According to r2SCAN, Sr2MgAlN3 (P212121) has a computed band gap of 2.41 eV.

At the r2SCAN+rVV10 level, K3Os(SO2)(CN)4·H2O (P-1, no. 2) shows a V/N of 15.2 A^3/atom. In experiments on it, the volume is 15.71 Å³/atom (293 K, diffraction).

At the HSE06 + spin-orbit coupling level, Ti2NiRuSb2 (I-42d) shows an intrinsic Seebeck coefficient at 600 K with DOS scattering of -93 μV/K and an intrinsic Seebeck coefficient at 900 K with DOS scattering of -146 μV/K.

At the r2SCAN level, Cu6OF11 (P1) shows an energy above the convex hull of 39 meV per atom, a cohesive energy of 3.68 eV per atom and a calculated density of 5.02 g/cc.

According to PBEsol, Mg2HgO3 (I4/mmm, no. 139) (remark: doubtful) has a lowest ω_opt(Γ) (< 0 if imaginary) of 83.95 1/cm.

At the r2SCAN+rVV10 shifted to the HSE06 gap level, Tl2BaCeCl8 (Pmmm, no. 47) shows an a-axis refractive index at 589 nm of 2.07, a RI at 589 nm (along b) of 1.66 and a n (E ∥ c, λ = 589 nm) of 1.96.

According to r2SCAN+rVV10, a-Al26Zr6Ti3.8Hf1.9O62.3 (remark: a learned potential made the glass) has a mass density (ρ) of 4.134 g/cc, a Young's modulus of 158.034 GPa, an average cation coordination of 5.106, an average bond length of 1.911 Å and a formation energy of -3.334 eV per atom.

At the Boltzmann equation in r2SCAN, with Li's mass set to 24.3 level, KLiTe (P4/nmm, no. 129) (temperature: 300, mass of: Li, mass: 24.3) shows a r2SCAN Boltzmann-transport lattice thermal conductivity κ_lat at 300 K, averaged over x, y and z, with the mass of one element artificially changed of 1.68 W/(m·K), a maximum directional κL at 300 K from the r2SCAN phonon Boltzmann transport equation with one element's mass modified of 1.95 W/(m·K), a minimum over directions of the lattice thermal conductivity κl at 300 K from r2SCAN Boltzmann transport with mass substitution on one element of 1.13 W/(m·K), a κL,max/κL,min at 300 K (r²SCAN, BTE, mass of one element modified) of 1.73, an isotopically pure average lattice thermal conductivity at 300 K (r2SCAN, BTE, one element's mass changed) of 1.70 W/(m·K) and a mean fractional linewidth ⟨Γ/ω⟩ at T = 300 K from the phonon BTE (r2SCAN, one element assigned a different mass) of 2.48 %.

According to PBEsol, CaAlLaGa (F-43m) (on the lattice of CaMgLaGa) has a room-temperature resistivity of 48.0 μΩ-cm.

According to HSE06, MoCo3Si4 (R3, no. 146) has a density of electronic states g(E) within roughly 0.4 eV on either side of the Fermi level of 0.345 states/eV per atom.

According to LDA, NaRhGa (P4/nmm, no. 129) has a density of electronic states g(E) within roughly 0.2 eV on either side of the Fermi level of 0.349 states/eV per atom.

At the r2SCAN level, Ti8Mo2Mn (C2/m) shows an E_f of -0.04 eV per atom.

According to r2SCAN+rVV10, C2H8Br3CdN (P21/c, no. 14) has a shear modulus of 5.9 GPa, a Young's modulus of 15.6 GPa, a Poisson's coefficient ν of 0.33, a calculated density of 3.24 g/cc, an inverse volume compressibility of 13.6 GPa and an elastic anisotropy index Aᵁ of 1.9.

According to AK13, KInSi2O6 (C2/c) has an average electronic part of the relative permittivity of 2.735 and a polarization-averaged long-wavelength refractive index of 1.654.

According to a learned potential, on slabs that it relaxed and DFT didn't, Mg3HgTe4 (P-43m) has an area-weighted surface energy of the Wulff shape (MLIP-relaxed slabs, no DFT relaxation) of 0.43 J/m2, a surface area share of the dominant form in the equilibrium morphology (slabs relaxed by ML potential, not DFT) of 81 %, a flatness of the equilibrium crystal shape from slabs relaxed with a machine-learning potential rather than DFT of 1, an elongation of the Wulff construction from slabs optimized with a machine learning interatomic potential but not with DFT of 1 and an ECS sphericity from MLFF-relaxed slabs without DFT relaxation of 0.93.

According to r2SCAN, Sc3Ga5 (Cmcm) has a Sc 3d electron count per atom (filled states) of 1.9, a Sc 3d-band center vs. EF (occupied states) of -1.74 eV, a Ga 4s electron count per atom (filled states) of 1.1, a Ga 4s-band center vs. EF (occupied states) of -6.40 eV, a Ga 4p electron count per atom (filled states) of 2.3 and a Ga 4p-band center vs. EF (occupied states) of -3.08 eV.

At the r2SCAN level, δ-NbH2 shows a shear modulus of 82.4 GPa, a Young's modulus of 216 GPa, a Poisson's coefficient ν of 0.31, a calculated density of 6.71 g/cc, an inverse volume compressibility of 187 GPa and an elastic anisotropy index Aᵁ of 0.05.

At the r2SCAN level, Na6FeH8 (Fm-3m) shows an energy above the convex hull of 49 meV per atom, a cohesive energy of 2.19 eV per atom and a calculated density of 1.81 g/cc.

According to r2SCAN+rVV10, Ga2GeTe4 (P1, no. 1) has an E_f of -0.28 eV per atom.

At the PBEsol level, half-Heusler MnIrSb (F-43m, no. 216) shows an electron-phonon coupling strength in the minority spin channel of 0.027 and a minority-spin transport electron-phonon coupling constant of 0.037.

At the r2SCAN level, a (111)-oriented surface of TiCoNiIr (Pmmm, no. 47) (outermost layer TiCoNiIr, subsurface TiCoNiIr) shows a work function of 4.83 eV.

According to r2SCAN+U, Pb2VF8 (C2/m, no. 12) has a magnetic moment of 0.00 μ_B/atom.

According to r2SCAN+rVV10, K3YBi2S6 (C2/m, no. 12) has an average electron effective mass of 0.63 m0.

According to r2SCAN+rVV10, C17H15NO3 (P-1) has a density of states effective mass for electrons of 4.3 m0, a Nc at 300 K of 2.2e+20 per cm³, an energy difference between the first and second conduction bands of 0.30 eV, an effective hole mass of 5.1 m0, a hole density-of-states effective mass of 7.7 m0 and an effective density of states at the valence band edge at 300 K of 5.4e+20 per cm³.

At the r2SCAN+U+rVV10 level, KMgCoCl6 (P312, no. 149) shows a K 3p electron count per atom (filled states) of 6.0, a centroid of the occupied K 3p PDOS (E_VBM = 0) of -11.29 eV, a Co 3d electron count per atom (filled states) of 7.4, a centroid of the occupied Co 3d PDOS (E_VBM = 0) of -1.92 eV, a Cl 3p electron count per atom (filled states) of 5.6 and a centroid of the occupied Cl 3p PDOS (E_VBM = 0) of -1.59 eV.

At the r2SCAN level, HfGeS4 (C2/m, no. 12) shows an E_f of -1.02 eV per atom.

According to r2SCAN, Fe2Rh5Pd (I4/mmm) (remark: metallic, and in good metals electrons carry most of the heat) has a bulk-to-shear modulus ratio of 2.02, a speed of longitudinal sound waves of 5.93 km s⁻¹, a transverse acoustic velocity of 3.24 km s⁻¹, a mean sound speed of 3.61 km s⁻¹, a characteristic Debye temperature Θ of 450 K and a glass limit of κ_lat of 1.2 W/(m·K).

According to r2SCAN+rVV10, Dy(OH)2Cl (P21/m) (at 300 K) has a lattice contribution to the thermal conductivity parallel to a of 4.5 W/(m·K), a phonon thermal conductivity along b of 7.4 W/(m·K) and a phonon thermal conductivity parallel to c of 3.3 W/(m·K).

According to r2SCAN, MgVCo2 (P4/mmm, no. 123) has a real permittivity ε′ at 633 nm of 6.6 and an imaginary part of the dielectric function at 633 nm of 34.

According to r2SCAN+rVV10 shifted to the HSE06 gap, PbHfCl6 (P-31c, no. 163) has a RI at 589 nm (polarization ⊥ c) of 1.98 and a n (E ∥ c, λ = 589 nm) of 1.89.

According to r2SCAN, FePd15Se32 (P-1, no. 2) (remark: the magnetic order is undecided) has a maximum local moment m_max of 2.34 μ_B, a Js of 0.02 T and an energy gain of the FM state over the most stable alternative spin configuration of 1 meV per magnetic atom.

At the r2SCAN level, ThRu4B4 (I41/acd) shows a mean imaginary dielectric constant ε₂ due to interband transitions at wavelengths of 800 to 2500 nm of 28.